First-principles data

Crystal & Symmetry & System & Method & Remark & Result & experiment \\
\hline
tetragonal AuIn$_4$Zn & P4/mmm, tetragonal & - & r²SCAN & - & Im ε$_{inter}$ at ħω = 3 eV 9.1; Im ε$_{inter}$ at ħω = 5 eV 2.6 & - \\
CuPd(110)/HfSiO$_4$(100) (zircon type) interface & - & - & r2SCAN+rVV10 & - & interface spacing 1.84 Å & - \\
triclinic Ca$_5$Ge$_3$O$_{11}$ & P$\bar{1}$, triclinic & oxygen-site chlorine (Cl$_{O}$), Wyckoff 2i, x = 0.29, y = 0.99, z = 0.1, growth conditions giving the defect its lowest formation energy & r2SCAN with HSE06 band edges & further charges may be stable & charge-state +1 formation energy (E$_F$ at the VB maximum) -1.76 eV & - \\
La2RhSn4 & Amm2 & - & r²SCAN & - & EFG V$_{zz}$ (Rh) -1.17 ×10²¹ V/m²; asymmetry parameter η of the Rh EFG tensor 0.19 & - \\
Cs$_4$BiAsO$_5$ & No. 8 & on the lattice of Cs4BiSbO5 & PBEsol & - & calculated bandgap 2.63 eV & - \\
stannite CoCu$_2$S$_4$Sn & - & - & r²SCAN & - & Cu 3d PDOS per atom integrated over occupied states 9.7; VBM-referenced center of mass of the occupied Cu 3d partial DOS -1.98 eV; Co 3d PDOS per atom integrated over occupied states 7.5; VBM-referenced center of mass of the occupied Co 3d partial DOS -2.77 eV; Sn 5s PDOS per atom integrated over occupied states 1.3; VBM-referenced center of mass of the occupied Sn 5s partial DOS -8.90 eV & - \\
C16H20AuN4NaO4S6 & P-1, no. 2 & - & r2SCAN+rVV10 & - & E$_{hull}$ 215 meV/atom; cohesive energy 4.52 eV per atom; density 2.15 g/cm³; formation energy per atom including spin-orbit coupling -0.212 eV per atom & - \\
Pb(001)/ZrO2-terminated BaZrO$_3$(001) (cubic perovskite type) interface & - & - & r2SCAN+rVV10 with HSE06 band edges & - & Schottky barrier to the conduction band 1.85 eV & - \\
monoclinic F$_5$PbTi & C2/c, monoclinic & - & r2SCAN+U & - & electron DOS mass m$_{de}$ 22 mₑ; CB effective density of states at room temperature 2.6e+21 cm⁻³; ΔE to next CB (same spin) 0.04 eV; hole effective mass 12 mₑ; m$_h$* (DOS) 15 mₑ; effective density of states at the valence band edge at room temperature 1.4e+21 cm⁻³ & - \\
cubic MoZn$_7$ & Fm$\bar{3}$m, cubic & electrons & HSE06+SOC & - & absolute Seebeck coefficient S(T = 900 K) at doping level N = 1e+18 cm⁻³ 4 μV K⁻¹; absolute Seebeck coefficient S(T = 900 K) at doping level N = 1e+19 cm⁻³ 4 μV K⁻¹; absolute Seebeck coefficient S(T = 900 K) at doping level N = 1e+20 cm⁻³ 4 μV K⁻¹; absolute Seebeck coefficient S(T = 900 K) at doping level N = 1e+21 cm⁻³ 5 μV K⁻¹ & - \\
perovskite BiInO$_3$ & Pna2$_1$, orthorhombic & +2.25% biaxial strain in (100), no Poisson relaxation & r²SCAN & - & strong-absorption onset (α = 10 μm⁻¹) 3.564 eV; reflectivity at 589 nm 17.70 %; refractive index at 589 nm 2.453; k (589 nm) 0.000; refractive index at 193 nm 1.935; k (193 nm) 1.452 & - \\
Zr2Pt2Ge & P4/mbm & - & r²SCAN & - & average QTAIM charge of Zr 1.81 e; average QTAIM charge of Pt -1.62 e; average QTAIM charge of Ge -0.38 e & - \\
monoclinic AuC$_{12}$Cl$_8$N$_5$O$_3$ & C2, monoclinic & - & CAM-B3LYP & - & calculated bandgap 5.52 eV & - \\
orthorhombic O$_6$P$_2$Pt & Pmna, orthorhombic & native oxygen interstitial (O$_{i}$), growth conditions giving the lowest defect formation energy & r2SCAN with HSE06 band edges & further charges may be stable & defect formation energy E^f for a mid-gap Fermi level 1.74 eV & - \\
orthorhombic ordered Sn$_{0.5}$Ge$_{0.5}$S & Pmn2$_1$, orthorhombic & - & r2SCAN and r2SCAN+rVV10 & - & largest linear electro-optic coefficient 2.69 pm/V; maximum n³r 108 pm/V; largest n³r divided by the dielectric constant along the field 4.06 pm/V & - \\
orthorhombic Ga$_2$Se$_3$ & Imm2, orthorhombic & for T = 300 K & r2SCAN+rVV10 & - & median group speed of heat-carrying modes in the direction of poorest heat conduction 1.3 km s⁻¹; median τ$_{ph}$ (heat carriers, lowest-κ direction) 32 ps & - \\
rhombohedral I$_3$IrTe$_6$ & R$\bar{3}$c, rhombohedral & - & HSE06+D3 & - & magnetization M 0.00 Bohr magnetons per atom & - \\
tetragonal CsNaTe & P4/nmm, tetragonal & cesium monovacancy (V$_{Cs}$), growth conditions giving the lowest defect formation energy & r2SCAN+rVV10 with HSE06 band edges & further charges may be stable & charge-state 0 formation energy (E$_F$ at the VB maximum) 1.07 eV; charge-state -1 formation energy (E$_F$ at the VB maximum) 1.62 eV & - \\
monoclinic PS$_2$Sc$_6$Te$_3$ & C2/m, monoclinic & - & r²SCAN & - & real dielectric function ε$_1$(633 nm) 3.1; imaginary relative permittivity (2nk) at 633 nm 14 & - \\
tetragonal Cu$_2$S & - & - & B3LYP & - & calculated smallest direct gap 1.75 eV; density 5.49 g/cm³; energy above the convex hull of competing phases 82 meV/atom & density 5.93 g/cm³ (tetragonal, quenched high-pressure form, specific gravity); Cu2S (monoclinic low chalcocite, P21/c): smallest direct gap 1.28 eV (nanostructure, film, UV-visible reflectance) \\
orthorhombic Cu$_2$LaO$_8$Sr$_3$ & Amm2, orthorhombic & - & r²SCAN & - & shear modulus of elasticity 71 GPa; Young's modulus E 181 GPa & - \\
monoclinic AgLuSe$_3$Sr & C2/m, monoclinic & - & r²SCAN & - & mean atomic volume 25.6 Å³ per atom & - \\
Al–Si–O–N glass (36.1 at.% Al, 7.9 at.% Si, 28 at.% O and 28 at.% N) & - & - & r2SCAN+rVV10 & a learned potential made the glass & Cahill-Pohl minimum thermal conductivity at room temperature 1.5 W m⁻¹ K⁻¹; Cahill-Pohl minimum thermal conductivity at high temperature 2.1 W m⁻¹ K⁻¹; longitudinal speed of sound 8.94 km s⁻¹; transverse sound velocity v$_t$ 5.01 km s⁻¹ & - \\
orthorhombic In$_2$IrPt$_2$SnY$_3$ & Amm2, orthorhombic & - & r²SCAN & - & Im ε$_{inter}$ at ħω = 0.5 eV 43; Im ε$_{inter}$ at ħω = 0.75 eV 29; Im ε$_{inter}$ at ħω = 1 eV 23; Im ε$_{inter}$ at ħω = 1.25 eV 17; Im ε$_{inter}$ at ħω = 1.5 eV 13; Im ε$_{inter}$ at ħω = 2 eV 17 & - \\
Fm-3m SrF2(110) on C2/m Ga2O3(100) & - & - & r2SCAN+rVV10 with HSE06 band edges & - & band offset VBM(SrF$_2$) − VBM(Ga$_2$O$_3$) -2.08 eV; band offset CBM(SrF$_2$) − CBM(Ga$_2$O$_3$) 2.82 eV & - \\
Na2EuIO6 & P21/c & - & r²SCAN & - & electron effective mass m* 12.00 mₑ & - \\
orthorhombic C$_9$H$_7$NS & P2$_1$2$_1$2$_1$, orthorhombic & - & r2SCAN+rVV10 & - & ΔE$_f$ 0.04 eV per atom & - \\
tetragonal Cs$_2$F$_4$Pb & I4/mmm, tetragonal & - & r2SCAN shifted to the HSE06 gap+SOC & - & n(E ⊥ c) at 589 nm 1.68; RI at 589 nm (along c) 1.66 & - \\
orthorhombic AlAuSe$_2$ & Ibam, orthorhombic & selenium on the aluminum site (Se$_{Al}$) & r2SCAN+rVV10 with HSE06 band edges & further charges may be stable & zero-phonon line for hole capture in charge state -3 1.28 eV; Franck-Condon shift d$_{FC}$ for capture of a hole by a center of charge -3 0.24 eV; emission maximum assuming radiative hole capture by a center of charge -3 1.03 eV; spectral width of the emission at room temperature (h⁺ capture, initial q = -3) 0.27 eV & - \\
tetragonal AsO$_8$Sc$_2$V & I$\bar{4}$m2, tetragonal & for T = 600 K & r²SCAN & - & a-axis phonon thermal conductivity κ$_{ph}$ 2.6 W m⁻¹ K⁻¹; lattice thermal conductivity along the b axis 2.6 W m⁻¹ K⁻¹; LTC along the c-axis 2.5 W m⁻¹ K⁻¹ & - \\
Ag3AuS2 & R32 & - & r²SCAN & signs depend on the cell's orientation & linear EO (Pockels) coefficient r$_{11}$ -9.88 pm/V; linear EO (Pockels) coefficient r$_{41}$ -1.09 pm/V & - \\
tetragonal InNSr & P4/nmm, tetragonal & - & LDA & - & ΔE$_f$ -0.87 eV per atom & - \\